Compound	Space group	Theory	Remark	Result	experiment
La2ThAl4	Immm	DFT-r2SCAN	-	largest atomic magnetic moment 0.17 μB; spontaneous magnetization 0.06 T; magnitude of the spin polarization at the Fermi level 48 %; energy advantage of parallel spin alignment over the best alternative arrangement 11 meV per magnetic atom	-
Cl6 Cr1 Cs2 Pb1	C2/c	r2SCAN+U+rVV10	the magnetic order is undecided	largest atomic magnetic moment 3.43 μB; spontaneous magnetization 0.15 T; energy advantage of parallel spin alignment over the best alternative arrangement 0.0 meV per magnetic atom	-
Ge1 K1 O5 Ru1	C2/c	DFT-r2SCAN	-	largest atomic magnetic moment 1.31 μB; spontaneous magnetization 0.00 T; energy advantage of parallel spin alignment over the best alternative arrangement -202.9 meV per magnetic atom	-
Ba1 Co2 O3	Imm2	r2SCAN+U+rVV10	-	largest atomic magnetic moment 2.42 μB; spontaneous magnetization 0.00 T; energy advantage of parallel spin alignment over the best alternative arrangement -62.5 meV per magnetic atom	-
C3 K1 N3 Nb1	P-3m1	DFT-r2SCAN	-	largest atomic magnetic moment 0.48 μB; spontaneous magnetization 0.00 T; energy advantage of parallel spin alignment over the best alternative arrangement -63 meV per magnetic atom	-
Mn1 Ni2 Zn2	R-3m	DFT-r2SCAN	-	largest atomic magnetic moment 3.61 μB; spontaneous magnetization 0.00 T; magnitude of the spin polarization at the Fermi level 0.0 %; energy advantage of parallel spin alignment over the best alternative arrangement -13 meV per magnetic atom	-
Mn2 Ni1 Sb1 Zn1	P-6m2	DFT-r2SCAN	-	largest atomic magnetic moment 3.78 μB; spontaneous magnetization 1.14 T; magnitude of the spin polarization at the Fermi level 20 %; energy advantage of parallel spin alignment over the best alternative arrangement 14 meV per magnetic atom	-
O9 Rb9 Rh2	C2/m	DFT-r2SCAN	-	largest atomic magnetic moment 1.27 μB; spontaneous magnetization 0.00 T; energy advantage of parallel spin alignment over the best alternative arrangement -9 meV per magnetic atom	-
F12 Li4 Ni3	R-3	r2SCAN+U	the magnetic order is undecided	largest atomic magnetic moment 1.74 μB; spontaneous magnetization 0.25 T; energy advantage of parallel spin alignment over the best alternative arrangement 0.0 meV per magnetic atom	-
CrSF	Imma	DFT-PBE	-	largest atomic magnetic moment 2.68 μB; spontaneous magnetization 0.70 T; magnitude of the spin polarization at the Fermi level 100 %; energy advantage of parallel spin alignment over the best alternative arrangement 5 meV per magnetic atom	-
ScMnGa5	P4/mmm	DFT-r2SCAN	-	largest atomic magnetic moment 2.89 μB; spontaneous magnetization 0.00 T; magnitude of the spin polarization at the Fermi level 0.0 %; energy advantage of parallel spin alignment over the best alternative arrangement -35.9 meV per magnetic atom	-
cobalt(II,III) sulfide	C2/m	DFT-r2SCAN	-	largest atomic magnetic moment 2.12 μB; spontaneous magnetization 0.00 T; energy advantage of parallel spin alignment over the best alternative arrangement -97 meV per magnetic atom	-
Ba1 I5 K4	P4/nmm	DFT-r2SCAN	-	largest atomic magnetic moment 0.26 μB; spontaneous magnetization 0.03 T; energy advantage of parallel spin alignment over the best alternative arrangement 0.0 meV per magnetic atom	-
Ga1 O4 Ru1	Cmmm	DFT-r2SCAN	-	largest atomic magnetic moment 1.51 μB; spontaneous magnetization 0.00 T; magnitude of the spin polarization at the Fermi level 0.0 %; energy advantage of parallel spin alignment over the best alternative arrangement -31 meV per magnetic atom	-
manganic chloride	C2/m	r2SCAN+U+rVV10	-	largest atomic magnetic moment 3.73 μB; spontaneous magnetization 0.00 T; energy advantage of parallel spin alignment over the best alternative arrangement -19 meV per magnetic atom	-
Li4 Ni5 O7	P-3m1	DFT-r2SCAN	the magnetic order is undecided	largest atomic magnetic moment 1.61 μB; spontaneous magnetization 0.00 T; energy advantage of parallel spin alignment over the best alternative arrangement -95.6 meV per magnetic atom	-
Ag1 Mn2 Te4	Fd-3m	DFT-PBE	-	largest atomic magnetic moment 3.59 μB; spontaneous magnetization 0.42 T; magnitude of the spin polarization at the Fermi level 83 %; energy advantage of parallel spin alignment over the best alternative arrangement 20 meV per magnetic atom	-
Cd1 Ni1 O4 V1	Imma	DFT-r2SCAN	-	largest atomic magnetic moment 1.60 μB; spontaneous magnetization 0.44 T; energy advantage of parallel spin alignment over the best alternative arrangement 5 meV per magnetic atom	-
As1 Eu1 F1 Zn1	P4/nmm	DFT-r2SCAN	-	largest atomic magnetic moment 6.72 μB; spontaneous magnetization 0.00 T; energy advantage of parallel spin alignment over the best alternative arrangement -1 meV per magnetic atom	-
nickel dihydroxide	Cm	r2SCAN+rVV10	-	largest atomic magnetic moment 1.63 μB; spontaneous magnetization 0.00 T; energy advantage of parallel spin alignment over the best alternative arrangement -32 meV per magnetic atom	Ni(OH)2 (beta, brucite type, P-3m1): ordered moment 2 μB (powder, for Ni, neutron diffraction)
Mn4 O12 Pb1 Sr3	Im-3m	r2SCAN+U	-	largest atomic magnetic moment 2.51 μB; spontaneous magnetization 0.00 T; energy advantage of parallel spin alignment over the best alternative arrangement -51 meV per magnetic atom	-
Cl3 Cs1 La1	Pm-3m	DFT-r2SCAN	-	largest atomic magnetic moment 0.11 μB; spontaneous magnetization 0.02 T; magnitude of the spin polarization at the Fermi level 7 %; energy advantage of parallel spin alignment over the best alternative arrangement 2 meV per magnetic atom	-
Co2 Ge1 Hf1	Fm-3m	DFT-r2SCAN	-	largest atomic magnetic moment 1.19 μB; spontaneous magnetization 0.43 T; magnitude of the spin polarization at the Fermi level 100 %; energy advantage of parallel spin alignment over the best alternative arrangement 142 meV per magnetic atom	-
Co1 O5 Ra3	I4/mcm	r2SCAN+U	-	largest atomic magnetic moment 2.95 μB; spontaneous magnetization 0.00 T; energy advantage of parallel spin alignment over the best alternative arrangement -1 meV per magnetic atom	-
Ag2 F6 Fe1	P4<sub>2</sub>/m	r2SCAN+U	-	largest atomic magnetic moment 4.04 μB; spontaneous magnetization 0.00 T; energy advantage of parallel spin alignment over the best alternative arrangement -71 meV per magnetic atom	-
Mo1 O5 P1	Cc	r2SCAN+U	-	largest atomic magnetic moment 0.43 μB; spontaneous magnetization 0.00 T; energy advantage of parallel spin alignment over the best alternative arrangement -5.7 meV per magnetic atom	-
GdMgZn2	Fm-3m	DFT-r2SCAN	-	largest atomic magnetic moment 7.15 μB; spontaneous magnetization 0.00 T; magnitude of the spin polarization at the Fermi level 0.0 %; energy advantage of parallel spin alignment over the best alternative arrangement -34 meV per magnetic atom	-
F8 Fe1 Sn1	C2/m	r2SCAN+U	-	largest atomic magnetic moment 3.20 μB; spontaneous magnetization 0.00 T; energy advantage of parallel spin alignment over the best alternative arrangement -14.3 meV per magnetic atom	-
trivanadium pentoxide	Cmcm	DFT-r2SCAN	-	largest atomic magnetic moment 1.33 μB; spontaneous magnetization 0.66 T; magnitude of the spin polarization at the Fermi level 100 %; energy advantage of parallel spin alignment over the best alternative arrangement 22 meV per magnetic atom	V3O5 (P2/c): ordered moment 1.28 μB (for V, the largest among four V sites, at 1.5 K, by neutron diffraction, on a powder)
Ho3WN4	Pm-3m	DFT-r2SCAN	4f moments left out	largest atomic magnetic moment 1.15 μB; spontaneous magnetization 0.00 T	-
F3 Li3 Ni2 O2	I4/mmm	B3LYP	-	largest atomic magnetic moment 1.65 μB; spontaneous magnetization 0.00 T; energy advantage of parallel spin alignment over the best alternative arrangement -86 meV per magnetic atom	-
B1 N1 U2	R-3m	DFT-r2SCAN	-	largest atomic magnetic moment 1.67 μB; spontaneous magnetization 0.00 T; magnitude of the spin polarization at the Fermi level 0.0 %; energy advantage of parallel spin alignment over the best alternative arrangement -23 meV per magnetic atom	-